For tellurium (Te), the electron affinity is 190 kJ/mol.

The element iodine (I) has an electron affinity of 295 kJ/mol.